Reported measurements

| formula | conventional cell volume [Å³], experimental |
|---|---|
| LiNd2HO3 (Immm, 14 atoms per cell, 298 K, neutron powder diffraction) | 162.4 |
| MnSb2O6 (trigonal chiral layered, P321, 27 atoms per cell, powder, hexagonal setting, X-ray diffraction) | 317.2 |
| FeH2O2 (Cmcm, Z = 4, diffraction) | 149.1 |
| Fe (Im-3m, 2 atoms per cell) | 23.39 |
| AuCuZn2 (β″, Heusler (Cu2MnAl type), Fm-3m, Z = 4, alloy 25.22 Au, 24.72 Cu, 50.06 at.% Zn) | 230 |
| NbP (NbAs type, I41md, 8 atoms per cell) | 126.2 |
| C6H6ON2I2 (P-1, 34 atoms per cell, 293 K, diffraction) | 457.6 |
| Sr3B6Rh8 (Fmmm, 68 atoms per cell, diffraction) | 946.3 |
| PuB2 (P6/mmm, Z = 1, diffraction) | 34.72 |
| H12C10Br6N4O (Fdd2, Z = 8, 293 K, diffraction) | 3705 |
| GaPO4 (α-quartz structure, P3121, Z = 3, 173 K, diffraction) | 227 |
| Ca10F2(PO4)6 (apatite, P63/m, Z = 1) | 522.4 |
| Ba2FeMoO6 (Fm-3m, Z = 4, 298 K) | 526.5 |
| Rb3Sb2Au3 (R-3m, hexagonal axes, 24 atoms per cell, cell listed by Materials Cloud) | 779.8 |
| LiGaGe (P63mc, 6 atoms per cell, X-ray diffraction) | 102.4 |
| C10H8CuN2O2S2 (P-1, Z = 1, 150 K, diffraction) | 273.5 |